Calculated properties

| compound | symmetry | case | functional | mean atomic volume [Å^3/atom] | experiment |
|---|---|---|---|---|---|
| Rb2CaCd2Te4 | C2/m | - | r2SCAN+rVV10 | 35.6 | - |
| Cu2SnGeP4 | I-4 | - | BEEF-vdW | 20.7 | - |
| tetragonal WB | - | - | r2SCAN meta-GGA | 10.3 | volume 10.27 Å³/atom (diffraction) |
| TiNb3Mo4 | Pmmm | - | r2SCAN meta-GGA | 16.4 | - |
| Rb3RhH6 | Fm-3m | -1.6% uniaxial strain along [110] | MACE-MPA-0 (machine-learned potential) | 16.0 | - |
| TiPd2 | I4/mmm | uniaxial strain ε = -1% along [001] | TPSS | 15.1 | - |
| Pt4Ag | R-3m | - | DFT (PBEsol) | 15.3 | - |
| Y3Zn8Ga3 | Immm | - | r2SCAN meta-GGA | 17.8 | - |
| Ni10SnSiSe4 | Cmmm | - | rev-vdW-DF2 | 14.8 | - |
| CsNaZnS2 | C2/c | - | r2SCAN meta-GGA | 26.2 | - |
| Cd2GeSiAs4 | I-4 | - | r2SCAN+rVV10 | 24.3 | - |
| Mo3N2 | R-3c | - | r2SCAN meta-GGA | 11.3 | - |